Computed values

| formula | space group | case | functional | mean linear expansion coefficient α at room temperature [ppm/°C] | average Grüneisen parameter at room temperature | Cp at room temperature [J/(mol K)] | S_298.15 [J/(mol K)] | measured |
|---|---|---|---|---|---|---|---|---|
| rock-salt AgBr | Fm-3m | at 6 GPa | DFT-PBEsol | 14.45 | 1.853 | 50.00 | 94.42 | AgBr (Fm-3m) at ambient pressure: Grüneisen parameter = 2.28 (derived from expansion, compressibility and heat capacity), heat capacity = 52.38 J/(mol K) (298 K), standard entropy = 107.1 J/(mol K) (298.15 K); AgBr (cubic, Fm-3m) at ambient pressure: linear thermal expansion coefficient = 33.8 10⁻⁶/K |
| ordered Sc0.25Ga0.75N | Cm | - | DFT-PBEsol | 3.654 | 0.753 | 36.46 | 34.32 | - |
| fcc copper (Cu) | - | - | DFT (LDA) | 13.23 | 2.049 | 24.11 | 30.72 | linear thermal expansion coefficient = 16 10⁻⁶/K, Grüneisen parameter = 2.01 (adiabatic decompression), heat capacity = 24.8 J/(mol K) (300 K), standard entropy = 33.15 J/(mol K) (298.15 K) |
| rock-salt yttrium monoselenide (YSe) | Fm-3m | - | PET-OMAD-S (machine-learned potential) | 9.701 | 1.302 | 48.24 | 72.60 | - |
| B2 cesium chloride (CsCl) | - | - | DFT-PBEsol | 49.39 | 2.289 | 54.16 | 101.98 | linear thermal expansion coefficient = 53 10⁻⁶/K (CsCl type, 313 K), Grüneisen parameter = 1.97 (expansion), heat capacity = 52.5 J/(mol K) (bcc, 298 K), standard entropy = 101 J/(mol K) (298.15 K, evaluated compilation) |